DFT results

[r²SCAN] UCoAs2(101) slab (P4/nmm): vacuum work function = 4.59 eV
[r²SCAN] Zr3NbMoMnGe3(010) slab (P2_12_12_1): vacuum work function = 3.71 eV
[r²SCAN] BaNi2Si2(001) slab (I4/mmm), nonmagnetic calculation: vacuum work function = 1.38 eV
[r²SCAN] TaWMoAl (Pmmm), (210) surface: vacuum work function = 4.46 eV
[r²SCAN] Zr2Co2In(110) slab (P4/mbm), terminated by Zr over Co: vacuum work function = 3.33 eV
[r²SCAN] SrAl4 (I4/mmm), (101) surface: vacuum work function = 2.95 eV; vs lab value: SrAl4 (body-centred tetragonal, I4/mmm): work function = 3.05 eV (film, (001) face, UPS secondary electron cutoff)
[r²SCAN] Ti3AlC4(100) slab (Pm-3m), terminated by Ti2C2 over TiAlC2: vacuum work function = 4.91 eV
[r²SCAN] open-framework Si (Si24), (001) face, terminated by Si over Si and Si: vacuum work function = 4.68 eV; vs lab value: Si (Fd-3m): work function = 4.85 eV (single crystal, (001) face, 2x1 reconstructed clean surface)
[r²SCAN] Sc6As5Te (C2/m), (131) surface: vacuum work function = 3.85 eV
[r²SCAN] YZn5 (P6/mmm), (10-10) surface, ending in half a plane of Zn over YZn: vacuum work function = 4.06 eV
[r²SCAN] C14 ZrAl2(0001) slab (P6_3/mmc), terminated by Zr over Al: vacuum work function = 3.48 eV
[HSE06] LaCu2SnSb, (110) film, film thickness ca. 9 Å, Miller indices {100} in the underlying tetragonal lattice, Zn substitution at the outermost Cu positions: vacuum work function = 3.80 eV